DFT results

We ran r²SCAN on Sc2Nb3C4 (scandium niobium carbide) (space group C2/m, #12) (remark: metallic, and in good metals electrons carry most of the heat) and found that its bulk modulus divided by modulus of rigidity is 1.44, its longitudinal acoustic velocity is 8.05 km s⁻¹, its transverse elastic wave velocity vt is 4.83 km s⁻¹, its mean acoustic wave velocity is 5.35 km s⁻¹, its T_Debye is 678 K and its κ_min is 1.8 W/m·K.

We ran r²SCAN on ThMoB4 (thorium molybdenum boride) (space group Cmmm, #65) and found that its Js is 0.056 T and its spin polarization P at the Fermi energy is 16 %.

We ran r²SCAN+U on Fe2ScSnO6 (space group P1) and found that its rigidity modulus is 76.0 GPa, its Young's modulus is 201 GPa, its Poisson ratio is 0.32, its mass per unit volume is 5.47 g/cm³, its hydrostatic bulk modulus is 185 GPa and its universal elastic anisotropy index is 0.12.

When a Cd dopant on an Ag site in KAgO (potassium silver oxide) (space group I4/mmm, #139) is calculated with r²SCAN with HSE06 band edges, the (+1/0) donor level above the valence band is 2.00 eV, the donor ionization energy (+1/0) is 0.94 eV, the acceptor ionization energy (0/−1) is 2.69 eV and the (0/−1) acceptor level below the conduction band is 0.25 eV.

We ran r²SCAN on HfSi on Si(001), with segregated Ga and found that its specific interfacial energy is 1.73 J m-2.

We ran HSE on TiCr2 (space group Fd-3m) (+3% biaxial strain in the (001) plane, other dimensions held) and found that its lowest Γ-point phonon frequency excluding acoustic modes (imaginary reported as negative) is 216.5 cm-1.

We ran r²SCAN+rVV10 on KUS2 (space group R-3m) and found that its L* (CIELAB colour) is 36, its a* is 6, its b* coordinate in CIELAB colour space is -11 and its CIELAB chroma C* is 13.

We ran LDA on La2NiGaC (lanthanum nickel gallium carbide) (space group P4/mmm, #123) (remark: doubtful: it includes the strain energy of another functional's geometry) and found that its formation energy is -0.25 eV per atom.

When a (211)-oriented surface of calcium metatantalate (CaTa2O6) (space group Pbcn, #60) is calculated with r²SCAN, the surface energy is 1.10 J m-2.

We ran r²SCAN on a crystalline Ti3Zr electrode on amorphous HfO2, interfacial oxygen 7 nm⁻² (remark: a learned potential made the glass; this method failed its lab check) and found that its metal gate effective work function is 3.622 eV.

We ran r²SCAN on the Ba-Cu-In compound Ba2CuIn3 (space group Cm, #8) and found that its mean atomic volume is 30.2 Å³ per atom.

We ran HSE on Co migration by the interstitial mechanism in GaP (zinc-blende, charge 0, unpaired electrons: 1) (remark: The search reached its limit of time before it had tried every likely hop, so a lower path is likelier than usual) and found that its ΔEm for three-dimensional migration is 0.35 eV.

We ran r²SCAN+rVV10 on Rb2SnTe5 (space group I4/mcm) and found that its me* (∥ ab) is 0.46 mₑ and its effective electron mass in the c direction is 0.42 mₑ.

When Mn2CoAl2B2 (manganese cobalt aluminum boride) (space group Cmmm, #65) is calculated with r²SCAN, the B–B nearest-neighbor distance is 1.77 angstrom, the first-neighbor distance r(Mn–B) is 2.16 angstrom, the first-neighbor distance r(Al–B) is 2.33 angstrom and the first-neighbor distance r(Co–Al) is 2.47 angstrom.

We ran r²SCAN on the Mg-Ru-Pt-Al compound MgRuPtAl (space group F-43m, #216) and found that its unscreened Drude plasma energy is 6.19 eV, its first (lowest) plasmon energy is 8.47 eV, its localised surface plasmon Q factor (−ε1/ε2) for 633 nm light is 0.10, its total solar absorptance of an opaque surface is 41 %, its luminous transmittance of a 10 nm thick film is 31 % and its absorptive part ε2 of the interband dielectric function averaged from 800 to 2500 nm is 14.

When TiC (Fm-3m) is measured, the shear modulus is 186 GPa (single crystal, 298 K, carbon-deficient, C/Ti 0.91), the Young's modulus is 451 GPa (fcc), the Poisson's ratio is 0.199 (cubic, polycrystal, 293 K), the C11 is 515 GPa and the C12 is 113 GPa. When rock-salt titanium carbide is calculated with revTPSS, the isotropic shear modulus is 190 GPa, the aggregate Young's modulus is 458 GPa, the Poisson coefficient ν in the isotropic approximation is 0.205, the C11 is 552 GPa, the C12 is 113 GPa and the C13 is 113 GPa.

When AuIn2Te4 (gold indium telluride) (space group P3m1, #156) is calculated with r²SCAN+rVV10, the mean atomic volume is 32.8 Å³ per atom.

We ran r²SCAN on a (10-10)-oriented surface of octalithium silicate (Li8SiO6) (space group P63cm, #185) (terminated by Li over LiO) and found that its Li surface-atom displacement along the outward normal, referenced to the slab center is 0.06 angstrom.

When the La-Co-Cu-Al compound LaCoCuAl5 (space group Imm2, #44) is calculated with r²SCAN, the unscreened Drude plasma energy is 4.41 eV, the minimum Drude plasma frequency over polarization directions is 3.98 eV, the first (lowest) plasmon energy is 14.65 eV, the total solar absorptance of an opaque surface is 42 %, the luminous transmittance of a 10 nm thick film is 17 % and the bandwidth of hyperbolic dispersion is 0.00 eV.

We ran N12-SX on a (11-20)-oriented surface of KYO2 (potassium yttrium oxide) (space group P63/mmc, #194) (5.1 Å thick film) and found that its CBM depth below vacuum is 1.05 eV.

We ran r²SCAN with HSE06 band edges on an O dopant on a P site in CdGeAsP (space group Cc, #9) and found that its (+1/0) donor level above the valence band is 0.52 eV, its donor ionization energy (+1/0) is 0.51 eV, its acceptor ionization energy (0/−1) is 0.55 eV and its (0/−1) acceptor level below the conduction band is 0.48 eV.

We ran r²SCAN+rVV10 on Bi2La6AsSe3 (space group C2/m, #12) and found that its La 5d contribution to N(EF) in states per eV per La atom is 0.59, its La 4f contribution to N(EF) in states per eV per La atom is 0.11, its Bi 6s contribution to N(EF) in states per eV per Bi atom is 0.002, its Bi 6p contribution to N(EF) in states per eV per Bi atom is 0.10, its As 4s contribution to N(EF) in states per eV per As atom is 0.001 and its As 4p contribution to N(EF) in states per eV per As atom is 0.057.

When ScCdSbTe (space group R3m, #160) is calculated with GGA-PBEsol (remark: doubtful), the direction-averaged hole mass mh (harmonic mean) is 1.393 mₑ.

We ran r²SCAN on Zr2PdZn2 (space group C2/m) and found that its Bader volume averaged over Zr sites is 16.4 Å³, its Bader volume averaged over Pd sites is 21.6 Å³ and its Bader volume averaged over Zn sites is 17.1 Å³.